First-principles data

Within r²SCAN+rVV10, Pb5I2F8 [R3m] is found to have a D_calc of 8.03 g cm⁻³.

O6 Ru1 Sr2 Tl1 [Fm3̄m, no. 225] was studied in DFT (r2SCAN) (remark: not the ground state), where its lowest zone-center optical phonon frequency (negative if imaginary) equals -198.3 cm^-1.

Sn on N's site in MgSnN2 [Pna21] (site 4a at 0.09 0.13 0.38) was studied in DD-RSH-CAM (remark: further charges may be stable), where its transition level (+3/+1) below Ec equals 0.76 eV, its donor level (+1/0) above Ev equals 2.00 eV and its donor ionization energy (+1/0) equals 0.70 eV.

K2CN4O5 [P21/c] was studied in r²SCAN shifted to the HSE06 gap, where its b-axis refractive index at 589 nm equals 1.55, its refractive index n at 3° from [100] (λ = 589 nm) equals 1.72 and its refractive index approximately perpendicular to (001) at a wavelength of 589 nm equals 1.92.

Within DFT (r2SCAN), Si1 Sn3 Zr5 [P6₃/mcm, no. 193] is found to have a resistivity × MFP, worst axis of 34.7 ×10⁻¹⁶ Ω m².

Tl3VS4 [I-43m] was studied in r²SCAN+rVV10 and r²SCAN, where its Fröhlich coupling constant α for electrons equals 2.78, its binding energy of the electron polaron equals 53 meV, its polaron-renormalized electron effective mass equals 2.6 m₀, its hole polaron coupling constant (Froehlich alpha) equals 2.79, its polaronic binding energy of a hole equals 54 meV and its hole polaron effective mass equals 2.6 m₀.

WFe14Si [Cmmm] was studied in r²SCAN + spin-orbit coupling, where its spin contribution to the magnetization equals 2.10 T.

In the lab, K1 Se2 Yb1 (R-3m) shows a volume of 27.68 Å³/atom (293 K, diffraction). Within SevenNet-0 (machine-learned potential), K1 Se2 Yb1 [P6₃/mmc, no. 194] (remark: doubtful: it relaxed to a cell whose proportions differ from the given one's by over 8%) is found to have a mean atomic volume of 31.0 Å³/atom.

Within r²SCAN+rVV10, Sr(111) bonded to Ti₂N(111) is found to have an interfacial cleavage energy of 1.36 J m⁻², an adhesion work (no more than twice the surface energy of the metal) of 0.859 J m⁻², an equilibrium wetting angle θeq of 0 ° and an equilibrium interface separation deq of 2.67 angstrom.

Cs3 I5 Zn1 [Pnma, no. 62] was studied in r²SCAN+rVV10, where its hull distance equals 0.0 meV atom⁻¹, its atomization energy per atom equals 2.72 eV per atom, its D_calc equals 4.40 g cm⁻³ and its spin-orbit-corrected formation energy per atom equals -1.448 eV per atom.

Cl8 Hg1 K2 Re1 [P2/m, no. 10] was studied in r²SCAN+rVV10, where its modulus of the rhenium nuclear quadrupole coupling e²Qq/h equals 307 MHz and its highest ν_NQR(Re) equals 91.4 MHz.

Within r²SCAN+rVV10, Cr1 Ge1 Se4 [C2/m, no. 12] is found to have a formation energy from the elements of -0.41 eV per atom.

Within r²SCAN + spin-orbit coupling, Cr1 F2 [P2₁/c, no. 14] is found to have a μ_orb of Cr (spins ∥ b) of -0.017 Bohr magnetons.

Ge1 O3 Zn2 [P4/nmm, no. 129] was studied in DFT (r2SCAN), where its total magnetic moment per atom equals 0.00 Bohr magnetons per atom.

Ca2 Mn1 Pd3 Sb4 [P4̄m2, no. 115] was studied in DFT (r2SCAN), where its B0 equals 79 GPa.

Electrons in Bi1 O3 Y1 [Pnma, no. 62] was studied in r²SCAN + spin-orbit coupling, where its Seebeck coefficient α for a doping density of 1e+18/cm³ at 900 K equals -785 uV/K, its Seebeck coefficient α for a doping density of 1e+19/cm³ at 900 K equals -587 uV/K, its Seebeck coefficient α for a doping density of 1e+20/cm³ at 900 K equals -388 uV/K and its Seebeck coefficient α for a doping density of 1e+21/cm³ at 900 K equals -190 uV/K.

Within r²SCAN with HSE06 band edges, the v_S defect in stannite Cu₂BeSnS₄ (under the most favorable growth conditions for the defect) is found to have a formation energy ΔEf with the Fermi level at the center of the bandgap of 1.10 eV.

LaInS3 [Pnma] was studied in r²SCAN shifted to the HSE06 gap, where its zero-frequency electronic refractive index equals 2.76, its electronic contribution to the dielectric constant equals 7.60, its n at 589 nm equals 3.04, its zero-frequency electronic birefringence Δn(0) equals 0.055, its birefringence at a wavelength of 589 nm equals 0.049 and its absorption threshold for vertical transitions at α = 1 μm⁻¹ equals 2.21 eV.

Ba1 Rh2 Sn1 [P6₃/mmc, no. 194] was studied in DFT (r2SCAN), where its 450 nm reflectance equals 47 %, its 550 nm reflectance equals 48 %, its 633 nm reflectance equals 50 % and its 650 nm reflectance equals 51 %.

The v_P defect in ordered InAs₀.₂₅P₀.₇₅ [P4̄3m, no. 215] (under the most favorable growth conditions for the defect) was studied in r²SCAN+rVV10 with HSE06 band edges, where its formation energy in the +3 charge state with the Fermi level at the valence band maximum equals 1.31 eV, its formation energy in the +2 charge state with the Fermi level at the valence band maximum equals 1.52 eV, its formation energy in the +1 charge state with the Fermi level at the valence band maximum equals 1.30 eV, its formation energy in the 0 charge state with the Fermi level at the valence band maximum equals 2.09 eV, its formation energy in the -1 charge state with the Fermi level at the valence band maximum equals 2.67 eV and its formation energy in the -2 charge state with the Fermi level at the valence band maximum equals 4.41 eV.

Within DFT (r2SCAN), Cr1 Li1 S4 Zr1 [Imma, no. 74] is found to have a modulus of the chromium nuclear quadrupole coupling e²Qq/h of 4.51 MHz, a highest ν_NQR(Cr) of 2.46 MHz, a principal component of the electric field gradient at the zirconium site of -2.83 ×10²¹ V/m², an electric field gradient asymmetry η at the zirconium nucleus of 0.52, a modulus of the zirconium nuclear quadrupole coupling e²Qq/h of 12.0 MHz and a highest ν_NQR(Zr) of 3.44 MHz.

Within r²SCAN+U, Co1 Cr1 La2 O6 [R3̄, no. 148] (T = 300 K) is found to have a κL,a of 3.5 W m⁻¹ K⁻¹, a lattice thermal conductivity along the b axis of 3.5 W m⁻¹ K⁻¹ and a lattice thermal conductivity κl in the c direction of 4.5 W m⁻¹ K⁻¹.

Rh3Cu6InSn2 [C2/m] (+3% shear strain between [010] and [100]) was studied in PET-OMat-S (machine-learned potential), where its strain energy per atom equals 2.213 meV atom⁻¹ and its shear component of the stress tensor equals 1.623 GPa.

In1 Pd1 Ti2 [P2₁/m, no. 11] was studied in DFT (r2SCAN), where its elastic stiffness constant C11 equals 191 GPa, its elastic stiffness constant C12 equals 84.3 GPa, its elastic stiffness constant C13 equals 98.1 GPa, its elastic stiffness constant C22 equals 243 GPa, its elastic stiffness constant C23 equals 70.2 GPa and its elastic stiffness constant C33 equals 199 GPa.

Within DFT (r2SCAN), Cr1 Li3 O8 [I4̄2m, no. 121] is found to have a maximum local spin moment of 1.280 Bohr magnetons.

ordered Mg₀.₇₅Hg₀.₂₅O [Cmmm, no. 65] was studied in DFT (r2SCAN), where its elastic stiffness constant C11 equals 260 GPa, its elastic stiffness constant C12 equals 134 GPa, its elastic stiffness constant C13 equals 72.9 GPa, its elastic stiffness constant C22 equals 224 GPa, its elastic stiffness constant C23 equals 109 GPa and its elastic stiffness constant C33 equals 269 GPa.

Within DFT (r2SCAN), Ga1 Ru2 Zr1 [P4/mmm, no. 123] is found to have a modulus of the zirconium nuclear quadrupole coupling e²Qq/h of 1.86 MHz, a highest ν_NQR(Zr) of 0.557 MHz, a principal component of the electric field gradient at the gallium site of -3.95 ×10²¹ V/m², an electric field gradient asymmetry η at the gallium nucleus of 0.00, a modulus of the gallium nuclear quadrupole coupling e²Qq/h of 16.3 MHz and a highest ν_NQR(Ga) of 8.17 MHz.

C₁₀H₁₂ClNO₃ [P2₁, no. 4] was studied in r²SCAN+rVV10, where its B0 equals 15 GPa.

Within DFT (r2SCAN), Ni1 Pt1 Zn2 [P4/mmm, no. 123] is found to have a shortest Ni–Zn bond length of 2.60 angstrom and a shortest Pt–Zn bond length of 2.60 angstrom.

the orthorhombic Ca₃GeO(110)/hexagonal MoS₂(0001) heterointerface was studied in r²SCAN+rVV10 with HSE06 band edges, where its valence band discontinuity ΔEv (positive if higher in Ca₃GeO) equals 1.34 eV and its conduction band discontinuity ΔEc (positive if higher in Ca₃GeO) equals 0.507 eV.

the ordered Mg₀.₂₅Hg₀.₂₅Cd₀.₅Se(001) surface [I4̄2m, no. 121] (outermost layer half a layer of Cd, subsurface 2 Se) was studied in r²SCAN+rVV10, where its scalar surface stress ½ Tr f (positive if tensile) equals 0.0 N/m.

Y₀.₅₁Si₀.₃₂Zr₀.₁₇O₁.₇₄₅ glass was studied in r²SCAN+rVV10 (remark: a learned potential made the glass), where its material density equals 4.453 g cm⁻³, its Young's modulus equals 102.042 GPa, its mean cation coordination number equals 5.750, its average nearest-neighbor bond length equals 2.132 angstrom and its energy of formation equals -3.549 eV per atom.